DFT results

When triclinic Na2AgHgF8 (P-1, no. 2) is calculated with r2SCAN, the EFG tensor eigenvalue Vzz for Na is 0.33 ×10²¹ V/m², the ηQ(Na) is 0.62, the unsigned quadrupole coupling constant (QCC) of Na is 0.833 MHz, the highest-frequency Na NQR line is 0.442 MHz and the EFG tensor eigenvalue Vzz for Ag is -19.4 ×10²¹ V/m².
We ran HSE06 on MnGe (P213) (+3% uniaxial strain along [001], other dimensions held) and found that its computed bandgap is 0.00 eV. When unstrained MnGe (P213) is measured, the band gap is 0 eV (a metal, no gap).